First-principles data

Compound  Space group  System  Theory  Remark  Result  measured
Pd₅CuZn₆  Cmmm  -  r²SCAN  -  second-order elastic constant C11 209 GPa; second-order elastic constant C12 125 GPa; second-order elastic constant C13 138 GPa; second-order elastic constant C22 208 GPa; second-order elastic constant C23 137 GPa; second-order elastic constant C33 177 GPa  -
Ba₃LaCd₄  P4/mmm  -  r²SCAN  -  mean atomic volume 35.8 Å^3/atom  -
gadolinium oxide  Ia3̄  -  r²SCAN  -  a 10.801 Å  a = 10.8 Å (powder XRD)
Na₂MgPuCl₈  P2/m  -  r2SCAN+rVV10  -  energy above the hull (EAH) 42 meV atom⁻¹; atomisation energy per atom 3.65 eV/atom; theoretical density 3.25 g/cm^3; ΔHf (incl. SOC) -2.134 eV/atom  -
monoclinic sodium antimony disulfide  C2/c  antisite Sb on the Na sublattice (Sb_Na), Δμ at the growth limit of lowest defect ΔHf  r2SCAN with HSE06 band edges  further charges may be stable  formation energy at the VBM for charge state +2 -0.63 eV; formation energy at the VBM for charge state +1 0.85 eV; formation energy at the VBM for charge state 0 2.40 eV  -
V2Co9Pd  P4/mmm  -  r²SCAN  -  free-carrier plasma energy without interband screening 3.80 eV; minimum unscreened ħω_p over polarizations 3.34 eV; lowest plasmon energy 11.27 eV; localized surface plasmon resonance quality factor −ε1/ε2 at 633 nm 0.24; solar absorptance at zero transmittance 33 %; visible light transmittance of a 10 nm film 14 %  -
Ag₂HgGeSeS₃  Cm  -  r²SCAN  -  Bader volume averaged over Ag sites 22.3 Å³; Bader volume averaged over Hg sites 25.6 Å³; Bader volume averaged over Ge sites 14.0 Å³; Bader volume averaged over Se sites 29.7 Å³; Bader volume averaged over S sites 25.7 Å³  -
GaBi2Te  P4/mmm  -  r2SCAN+rVV10  -  bulk modulus 50 GPa  -
InAlP₂  P4̄m2  -  TASK  -  calculated bandgap energy 2.35 eV  In0.5Al0.5P (zincblende random alloy, F-43m): smallest direct gap 2.6 eV (film, low-temperature optical absorption)
silicon monotelluride  Cmc2₁  +1.5% [001] uniaxial strain, lateral dimensions fixed  HSE  -  calculated bandgap energy 0.77 eV  unstrained SiTe (amorphous): optical gap 1.24 eV (mobility edge to mobility edge transition, pump-probe reflectivity)
RaGaAs  P3m1  (11-20) surface, 8.7 Å film  HISS  -  calculated bandgap energy 0.62 eV  -
BaPdSn2  Cmcm  -  vdW-DF-cx  -  density of states N(E) averaged over approximately EF ± 0.2 eV 0.550 states/eV per atom  -
Pb₄SSe₃  R3̄m  -  r²SCAN  -  heat of formation -0.68 eV/atom  -
Ti₄GeC₂As  P6̄m2  -  r²SCAN  -  reflectivity (450 nm) 46 %; reflectivity (550 nm) 47 %; reflectivity (633 nm) 48 %; reflectivity (650 nm) 50 %  -
CaNiTi(PO₄)₃  R3c  -  r2SCAN+U  -  abs(CQ) for Ni 1.03 MHz; maximum nickel nuclear quadrupole resonance (NQR) frequency 0.516 MHz; electric field gradient Vzz at Ti -0.14 ×10²¹ V/m²; quadrupole asymmetry parameter for titanium 0.00; abs(CQ) for Ti 0.835 MHz; maximum titanium nuclear quadrupole resonance (NQR) frequency 0.179 MHz  -
ZnZrNb₂O₈  P2  N substituting for O (N_O), 2e position (0.28, 0.8, 0.81), grown under conditions most conducive to this defect  r2SCAN with HSE06 band edges  further charges may be stable  formation energy at the VBM for charge state +3 -3.01 eV; formation energy at the VBM for charge state +2 -1.16 eV; formation energy at the VBM for charge state +1 0.58 eV; formation energy at the VBM for charge state 0 2.48 eV; formation energy at the VBM for charge state -1 4.54 eV  -